When TbCd$_{3}$ (space group Cmcm, No. 63) is calculated with r²SCAN, the plasma frequency is 4.55 eV, the rms electron group velocity at E$_{F}$ is 6.40 ×10⁵ m/s, the bulk resistivity × electron mean free path is 16.2 ×10⁻¹⁶ Ω m², the plasma frequency along the direction where it is lowest is 3.88 eV, the ω$_{p}$,max is 5.25 eV and the figure of merit ρλ along the optimal transport axis is 11.9 ×10⁻¹⁶ Ω m².
When Pd$_{8}$GaAl$_{2}$ (space group Immm, No. 71) is calculated with r²SCAN, the Pd 4d orbital occupancy per atom is 9.4, the occupied Pd 4d band centre relative to E$_{F}$ is -2.87 eV, the Ga 4s orbital occupancy per atom is 1.2, the occupied Ga 4s band centre relative to E$_{F}$ is -6.94 eV, the Ga 4p orbital occupancy per atom is 2.0 and the occupied Ga 4p band centre relative to E$_{F}$ is -3.93 eV.
We ran r²SCAN on NaMgP (space group P4/nmm, No. 129) and found that its electron effective mass for density of states calculations is 0.80 m_e, its N$_{C}$ (300 K) is 1.8e+19 per cm³, its energy separation to the next conduction band is 0.00 eV, its m$_{h}$ is 1.2 m_e, its density of states effective mass of holes is 3.1 m_e and its effective density of states for holes at T = 300 K is 1.4e+20 per cm³.
We ran r2SCAN+U on FeW(PO$_{4}$)$_{2}$ (space group P2$_{1}$/m, No. 11) and found that its EFG V$_{zz}$ (Fe) is 10.6 ×10²¹ V/m², its asymmetry parameter of the electric field gradient at Fe is 0.08, its EFG V$_{zz}$ (W) is 42.9 ×10²¹ V/m² and its asymmetry parameter of the electric field gradient at W is 0.73.
We ran r2SCAN+rVV10 on BaAgTeSe$_{3}$ (space group P2$_{1}$/m, No. 11) and found that its volume per atom is 27.9 Å3/atom.
We ran r²SCAN on Hf$_{2}$ZrPd$_{4}$As$_{4}$ (space group Pm, No. 6) and found that its density of states at the Fermi energy is 0.089 per eV per atom.
We ran r²SCAN on Eu$_{3}$(BO$_{3}$)$_{2}$ (space group C2/c, No. 15) and found that its O 2p orbital occupancy per atom is 4.8 and its centroid of the occupied O 2p PDOS (E$_{VBM}$ = 0) is -6.57 eV.
We ran LDA on MgGa2GeN4 (space group I-42m) and found that its volume per atom is 11.3 Å3/atom.
When InGa$_{3}$O$_{6}$ (space group R3, No. 146) (temperature: 900, bands: hse06, carriers: electrons, doping: 19) is calculated with AMSET without the carriers' screening of phonons (r2SCAN's bands fitted to HSE06's, with spin-orbit coupling), the AMSET-calculated electron mobility μ$_{e}$ at 900 K is 23 cm²/Vs, the AMSET electron mobility along the second-best axis at 900 K is 24 cm²/Vs, the Fröhlich scattering fraction for electrons in the impurity-free crystal at 900 K is 97 %, the 1/τ$_{POP}$ (electrons, pure crystal, 900 K) is 281.6 per ps, the μ$_{e}$ (n = 10¹⁹ cm⁻³, 900 K, AMSET) is 20 cm²/Vs and the electrical conductivity σ calculated with AMSET for 10¹⁹ cm⁻³ electron doping at 900 K is 32 S/cm.
When In$_{3}$Ga$_{4}$Ge$_{2}$ (space group P$\bar{6}$2m, No. 189) is calculated with r²SCAN, the reflectance at 450 nm is 85 %, the reflectance at 550 nm is 84 %, the reflectance at 633 nm is 84 % and the reflectance at 650 nm is 83 %.
We ran r2SCAN + spin-orbit coupling on hole transport in Ag$_{2}$BiScS$_{4}$ (space group P2/m, No. 10) (remark: The undoped crystal's own electrons and holes change the coefficient by 10 μV/K or more up to 10¹⁸ per cm³ at 900 K, and the second set's often at heavier doping and lower temperature too. Those values hang on the gap, and on giving electrons and holes the same relaxation time. r2SCAN usually makes a gap too narrow. HSE06 gives these bands a gap of 1.15 eV) and found that its thermopower at 900 K for a doping level of 1e+18 cm⁻³ is 507 μV/K, its thermopower at 900 K for a doping level of 1e+19 cm⁻³ is 449 μV/K, its thermopower at 900 K for a doping level of 1e+20 cm⁻³ is 272 μV/K and its thermopower at 900 K for a doping level of 1e+21 cm⁻³ is 114 μV/K.
When Mg$_{7}$Al$_{3}$ (space group C2/m, No. 12) is calculated with r²SCAN, the L* value is 94, the CIELAB red-green coordinate a* is 0.00, the CIE b* is -1 and the C* value in CIELAB color space is 1.
When Ba$_{2}$CaP$_{2}$ (space group P2$_{1}$/c, No. 14) is calculated with r2SCAN+rVV10, the m$_{e}$* at 14° from [10$\bar{1}$] is 0.58 m_e, the m$_{e}$* at 23° from the ab-plane normal is 2.4 m_e and the electron effective mass m$_{e}$* along the b direction is 2.8 m_e.
We ran G0W0 from r2SCAN on 2H-GaS (geometry from r2SCAN plus rVV10 nonlocal correlation) and found that its calculated direct gap E$_{g}$^dir is 3.15 eV. Measurements on GaS (P63/mmc) find a smallest direct gap of 3.05 eV.
When Mg$_{2}$ZrO$_{4}$ (space group C2/m, No. 12) is calculated with optB86b-vdW, the hole conductivity effective mass (directional harmonic mean) is 0.983 m_e.
When Pm6CrSi2S14 (space group P1) is calculated with r²SCAN (remark: 4f levels left out), the energy above hull (E$_{hull}$) is 0.0 meV atom⁻¹, the mass density is 4.68 g cm⁻³ and the total magnetic moment μ$_{tot}$ excluding 4f electrons is 0.00 μB per formula unit.
When Cd$_{4}$ZnS$_{5}$ (space group R3m, No. 160) is calculated with r2SCAN+rVV10, without spin-orbit coupling, averaged at 300 K, over all directions, the average effective mass of holes is 1.005 m_e.
When La$_{3}$Sn (space group Pm$\bar{3}$m, No. 221) is calculated with r²SCAN, the volume per atom is 32.1 Å3/atom. Measurements on it find a volume of 33.65 Å³/atom (diffraction).
We ran PET-MAD-S 1.6 (machine-learned potential) on BaAlSiF (space group P4/nmm) and found that its lowest optical-branch frequency at the BZ center (negative for an imaginary mode) is 87.08 cm^-1.
When La$_{3}$Ni$_{7}$Ge$_{4}$ (space group C2/m, No. 12) is calculated with r²SCAN, the Ge 4s orbital occupancy per atom is 1.4, the occupied Ge 4s band centre relative to E$_{F}$ is -9.02 eV, the Ge 4p orbital occupancy per atom is 3.0 and the occupied Ge 4p band centre relative to E$_{F}$ is -3.32 eV.
We ran r2SCAN + spin-orbit coupling on MgNiF$_{6}$ (space group R$\bar{3}$, No. 148) and found that its valence-band spin-splitting energy is 0.00 meV, its valence-band spin-splitting constant is 0.00 eV Å, its CB spin splitting is 0.00 meV and its conduction-band spin-splitting coefficient α is 0.00 eV Å.
We ran r²SCAN on a-Fe$_{0.83}$P$_{0.17}$ (remark: a learned potential made the glass; some cells are partly ordered; this method failed its lab check) and found that its vibrational thermal conductivity at 300 K is 0.94 W/m-K.
When LaGaIrO$_{6}$ (space group P$\bar{3}$1c, No. 163) (at T = 300 K) is calculated with r²SCAN, the frequency at which the normalised accumulated lattice thermal conductivity for 100 nm crystallites reaches 50% is 63 cm^-1 and the frequency at which the normalised accumulated lattice thermal conductivity for 100 nm crystallites reaches 90% is 192 cm^-1.
We ran HSE06 on the ($\mathrm{Va_{Te}}$–$\mathrm{Ag_{Cd}}$) defect complex in cubic CdTe (remark: shallow levels aren't counted) and found that its upper limit of the stable charge-state range is 1 e and its lowest stable charge state q$_{min}$ is -1 e.